TASK gives tetragonal HfTiN₂H₂ [P4mm, no. 99] an electronic density of states near the Fermi level (within about 0.2 eV) of 0.043 states/eV per atom. HSE06+D3(BJ) gives monoclinic SiSe₂F₅ [C2/m, no. 12] (+0.75% [100]/[010] shear strain) a lowest ω_opt(Γ) (< 0 if imaginary) of 42.62 cm^-1. r2SCAN predicts that tetragonal Co-Pt-Cu-Au compound Co₂Pt₄CuAu [P4mm, no. 99] has a Co-site μ_spin magnitude (incl. SOC) of 2.21 Bohr magnetons and a spin contribution to the total magnetic moment with SOC of 5.14 μB per formula unit. r2SCAN predicts that hexagonal molybdenum diboride [P6₃/mmc, no. 194] has a bare Drude plasma energy of 5.41 eV, a lowest of the three principal unscreened plasma energies of 4.84 eV, a plasmonic quality factor −ε_1/ε_2 at 633 nm of 0.24, a fraction of incident sunlight absorbed by an opaque specimen of 43 %, a fraction of daylight transmitted by a 10-nm-thick film of 34 % and a hyperbolic bandwidth of 0.00 eV. r2SCAN predicts that EuB2S4 [P21/c] has a europium 5d occupation number per atom of 1.2, a europium 4f occupation number per atom of 7.0, an occupied Eu 4f band center relative to the valence band maximum of -0.08 eV, a boron 2p occupation number per atom of 2.3, a sulfur 3p occupation number per atom of 4.4 and an occupied S 3p band center relative to the valence band maximum of -4.79 eV. r2SCAN+rVV10 gives hexagonal Sc₂O₂S(0001) deposited on rhombohedral RbHoSe₂(0001) a work of separation per unit area of 0.20 J m-2, a shortest interfacial contact distance of 3.09 Å and a dipole-induced potential shift at the interface of 1.24 eV. HSE06 predicts that orthorhombic yttrium zinc arsenide YZn₃As₃ [Pnma, no. 62] has a calculated minimum direct band gap of 0.66 eV and a calculated band gap in the presence of spin-orbit coupling of 0.48 eV. SevenNet-l3i5 (machine-learned potential) gives the orthorhombic Cu₂ZnGeS₂Se₂ (010) surface [Pmn2₁, no. 31] (13.2 Å thick layer) an E_surf of 0.11 J m-2. r2SCAN gives cubic Ti-Fe-Ir compound TiFe₄Ir [F4̄3m, no. 216] (noncollinear tetrahedral spin configuration) an electronic density of states near the Fermi level (within about 0.2 eV) of 1.135 states/eV per atom and a maximum atom-resolved spin moment of 2.381 Bohr magnetons. r2SCAN+rVV10 predicts that orthorhombic potassium monoferrite [Pbca, no. 61] has a formation energy per atom of -1.83 eV atom⁻¹. In the lab, it shows a formation enthalpy of -691 kJ/mol (298 K, thermochemical tables). r2SCAN+rVV10 gives orthorhombic scandium aluminum selenide ScAlSe₃ [Ama2, no. 40] (remark: elastically unstable) an elastic constant C11 of 94.7 GPa, an elastic constant C12 of 11.6 GPa, an elastic constant C13 of 23.6 GPa, an elastic constant C22 of 23.8 GPa, an elastic constant C23 of 5.2 GPa and an elastic constant C33 of 96.1 GPa. r2SCAN gives rhombohedral Ba-Pt-Al compound Ba₃Pt₇Al₂ [R3̄m, no. 166] a color coordinate L* of 79, a redness (a*) of 0.00, a CIE b* of 4 and a C* of 4.